Formula	Symmetry	Case	Functional	Result	measured
LaGeAsO6	#149	temperature: 300	Boltzmann equation in r²SCAN	mean lattice thermal conductivity at 300 K by the Boltzmann equation in r2SCAN 10.10 W/(m K); lattice thermal conductivity in its worst direction at 300 K by the Boltzmann equation in r2SCAN 7.69 W/(m K); ratio of the best direction's lattice thermal conductivity to the worst's at 300 K by the Boltzmann equation in r2SCAN 1.47; mean width of the phonons, as a share of their frequency, at 300 K by the Boltzmann equation in r2SCAN 1.18 %; share of the lattice thermal conductivity that is tunnelling between modes at 300 K by the Boltzmann equation in r2SCAN 2.84 %	-
zinc rhodate	#227	temperature: 300	Boltzmann equation in r²SCAN	mean lattice thermal conductivity at 300 K by the Boltzmann equation in r2SCAN 52.51 W/(m K); lattice thermal conductivity in its worst direction at 300 K by the Boltzmann equation in r2SCAN 52.51 W/(m K); ratio of the best direction's lattice thermal conductivity to the worst's at 300 K by the Boltzmann equation in r2SCAN 1.00; mean width of the phonons, as a share of their frequency, at 300 K by the Boltzmann equation in r2SCAN 0.30 %; share of the lattice thermal conductivity that is tunnelling between modes at 300 K by the Boltzmann equation in r2SCAN 1.00 %	-
Mg2NbN3	#14	temperature: 300	Boltzmann equation in r²SCAN	mean lattice thermal conductivity at 300 K by the Boltzmann equation in r2SCAN 5.61 W/(m K); mean width of the phonons, as a share of their frequency, at 300 K by the Boltzmann equation in r2SCAN 2.27 %	-
Mg3Ta6O11	P-3m1	temperature: 300	Boltzmann equation in r²SCAN	mean lattice thermal conductivity at 300 K by the Boltzmann equation in r2SCAN 16.98 W/(m K); lattice thermal conductivity in its worst direction at 300 K by the Boltzmann equation in r2SCAN 13.58 W/(m K); ratio of the best direction's lattice thermal conductivity to the worst's at 300 K by the Boltzmann equation in r2SCAN 1.38; mean width of the phonons, as a share of their frequency, at 300 K by the Boltzmann equation in r2SCAN 0.88 %; share of the lattice thermal conductivity that is tunnelling between modes at 300 K by the Boltzmann equation in r2SCAN 1.38 %	-
Cu3TiTe3I	#160	temperature: 300	Boltzmann equation in r²SCAN+rVV10	mean lattice thermal conductivity at 300 K by the Boltzmann equation in r2SCAN 3.26 W/(m K); lattice thermal conductivity in its worst direction at 300 K by the Boltzmann equation in r2SCAN 3.03 W/(m K); ratio of the best direction's lattice thermal conductivity to the worst's at 300 K by the Boltzmann equation in r2SCAN 1.23; mean width of the phonons, as a share of their frequency, at 300 K by the Boltzmann equation in r2SCAN 1.85 %; share of the lattice thermal conductivity that is tunnelling between modes at 300 K by the Boltzmann equation in r2SCAN 1.52 %	-
thortveitite-type scandium pyrosilicate	-	temperature: 300	Boltzmann equation in r²SCAN	mean lattice thermal conductivity at 300 K by the Boltzmann equation in r2SCAN 10.07 W/(m K); lattice thermal conductivity in its worst direction at 300 K by the Boltzmann equation in r2SCAN 9.35 W/(m K); ratio of the best direction's lattice thermal conductivity to the worst's at 300 K by the Boltzmann equation in r2SCAN 1.17; mean width of the phonons, as a share of their frequency, at 300 K by the Boltzmann equation in r2SCAN 1.78 %; share of the lattice thermal conductivity that is tunnelling between modes at 300 K by the Boltzmann equation in r2SCAN 4.12 %	thermal conductivity 9.3 W/(m K) (polycrystal, 295 K, steady-state thermoreflectance)
La2Bi2Th5O10	#139	temperature: 300	Boltzmann equation in r²SCAN	mean lattice thermal conductivity at 300 K by the Boltzmann equation in r2SCAN 6.16 W/(m K); mean width of the phonons, as a share of their frequency, in r2SCAN at 300 K 2.0 %; share of the lattice thermal conductivity that is tunnelling between modes at 300 K by the Boltzmann equation in r2SCAN 4.37 %	-
AuS	C2/m	temperature: 300	Boltzmann equation in r²SCAN+rVV10	mean lattice thermal conductivity at 300 K by the Boltzmann equation in r2SCAN 13.38 W/(m K); lattice thermal conductivity in its worst direction at 300 K by the Boltzmann equation in r2SCAN 2.01 W/(m K); ratio of the best direction's lattice thermal conductivity to the worst's at 300 K by the Boltzmann equation in r2SCAN 13.80; mean width of the phonons, as a share of their frequency, at 300 K by the Boltzmann equation in r2SCAN 0.61 %; share of the lattice thermal conductivity that is tunnelling between modes at 300 K by the Boltzmann equation in r2SCAN 0.30 %	-